Formula, Symmetry, Case, experimental value, Theory, Remark, Result
Na2AgSrF8, P-1, -, -, r2SCAN, -, magnetic moment per atom 0.0 μB per atom
intermetallic ScZn3, #194, -, -, "r²SCAN+rVV10, harmonic", -, "lowest optical phonon frequency ω_opt(Γ) in r2SCAN (< 0 if imaginary) 61 cm⁻¹; highest zone-centre mode frequency from r²SCAN, neglecting LO–TO splitting 262 cm⁻¹; min. cell-doubling phonon freq. (r2SCAN, imaginary as negative) 47 cm⁻¹; most negative vibrational frequency with the r2SCAN meta-GGA (0 if all frequencies are real) 0 cm⁻¹; maximum phonon frequency (r2SCAN) 262 cm⁻¹; centre of gravity of the r²SCAN vibrational density of states 153 cm⁻¹"
BeGa2Te4, I-4, -, -, LDA, -, harmonic mean of the directional hole effective masses 0.230 mₑ
AcPuO5H, #15, -, -, r²SCAN shifted to the HSE06 gap, -, n_∞ 2.08; high-frequency dielectric constant ε_∞ 4.31; index of refraction n for 589 nm light 2.16; zero-frequency electronic birefringence Δn(0) 0.152; Δn at 589 nm 0.179; direct absorption onset at α = 1 μm⁻¹ 2.76 eV
Sn2Ta2O7 (tin tantalum oxide), #92, -, Sn2Ta2O7 (Fd-3m): volume 13.08 Å³/atom (diffraction), r2SCAN, -, volume per atom 14 Å3/atom
intermetallic SrPd2Zn9, #141, -, -, r2SCAN, -, "ε″ (interband, 3 eV) 10; ε″ (interband, 5 eV) 4.4"
Ag2ScAlTe4 (silver scandium aluminum telluride), #82, -, -, r²SCAN+rVV10, -, vibrational Helmholtz energy A_vib at 50 K 22 meV atom⁻¹; vibrational Helmholtz energy A_vib at 100 K 14 meV atom⁻¹; vibrational Helmholtz energy A_vib at 200 K -16 meV atom⁻¹; vibrational Helmholtz energy A_vib at 298 K -57 meV atom⁻¹; vibrational Helmholtz energy A_vib at 600 K -225 meV atom⁻¹; vibrational Helmholtz energy A_vib at 1000 K -508 meV atom⁻¹
PdB2O4, #122, -, -, r2SCAN, -, B/G 1.73; longitudinal sound velocity 8.60 km/s; v_t 4.92 km/s; average sound velocity 5.47 km/s; Debye temp. 774 K; minimal lattice thermal conductivity (k_min) 2.3 W/mK
L12 MnNi3, Pm-3m, "Pb substituting for Mn, 1 in 8", -, TM, -, average DOS within approximately ±0.4 eV of the Fermi level 0.858 states/eV per atom; spin polarization P close to the Fermi level -5.34 %; total magnetic moment per cell 37.5 μB; largest atomic spin magnetic moment 3.435 μB
Ba2SrB18 (barium strontium boride), #123, -, -, r2SCAN, -, volume per atom 11 Å3/atom
Fe4CoSi2 (iron cobalt silicide), #166, -, -, MACE-MPA-0 (machine-learned potential), -, volume per atom 11 Å3/atom
Ti2SbTe2, #166, -, -, r²SCAN+D4, -, layer exfoliation energy 19.94 meV/Å^2
non-crystalline Al0.56Hf0.44Ox, -, -, -, r²SCAN+rVV10, a learned potential made the glass, volumetric mass density 6.50 g cm⁻³
Zn2GeSiN4, #82, -, -, r2SCAN, -, average on-site force constant of Zn 167 N/m; average on-site force constant of Ge 457 N/m; average on-site force constant of Si 537 N/m; average on-site force constant of N 347 N/m
KScUSe5 (potassium scandium uranium selenide), #63, -, -, r²SCAN+rVV10, -, K 3p orbital occupancy per atom 6.0; K 3p-band center vs. VBM (occupied states) -13.93 eV; Sc 3d orbital occupancy per atom 1.6; U 6d orbital occupancy per atom 2.5; U 5f orbital occupancy per atom 2.9; U 5f-band center vs. VBM (occupied states) -0.74 eV
Ta2HfMoP4 (tantalum hafnium molybdenum phosphide), #156, keeping the Ta2NbMoP4 lattice, -, PBEsol, doubtful, electrical resistivity at 300 K 44 uOhm cm
C4Cl3CoO4Pb, #146, -, -, HSE06+D3, -, computed lowest direct band-gap energy E_dir 3.550 eV
Rb2CO3 (rubidium carbonate), #14, -, volume 17.98 Å³/atom (diffraction), r2SCAN, -, volume per atom 18 Å3/atom
Fe2MnSi (iron manganese silicide), #225, -, -, r2SCAN, -, Drude plasma frequency 3.09 eV; Fermi-surface rms average of v_F 2.53 ×10⁵ m/s; ρλ 14.3 ×10⁻¹⁶ Ω m²
CsIBr6, #166, -, -, r²SCAN+D3(BJ)-ATM, doubtful, electron effective mass m* 0.41 mₑ
Ag2ZnSiTe4, #82, holes, -, HSE06+SOC, -, peak relaxation-time-normalized power factor at 300 K 5.8 ×10¹⁰ W/(m K² s); peak relaxation-time-normalized power factor at 600 K 20 ×10¹⁰ W/(m K² s); peak relaxation-time-normalized power factor at 900 K 35 ×10¹⁰ W/(m K² s)
non-crystalline Si0.65La0.3B0.05Ox, -, -, -, r²SCAN+rVV10, a learned potential made the glass; this method failed its lab check; its conductivities tend to be low, Allen–Feldman (AF) thermal conductivity at T = 300 K 0.624 W/mK; thermal diffusivity at 300 K 0.327 mm²/s
Fe2Pt9Cu, P4/mmm, -, -, r²SCAN+SOC, -, orbital moment per Cu atom (M ∥ c) 0.013 μB
Fr2NaAmI6, Fm-3m, -, -, r²SCAN+rVV10 shifted to the HSE06 gap, -, n_∞ 1.91; high-frequency dielectric constant ε_∞ 3.65; index of refraction n for 589 nm light 1.85; direct absorption onset at α = 1 μm⁻¹ 1.83 eV; computed absorption threshold measured from the band-gap energy 0.13 eV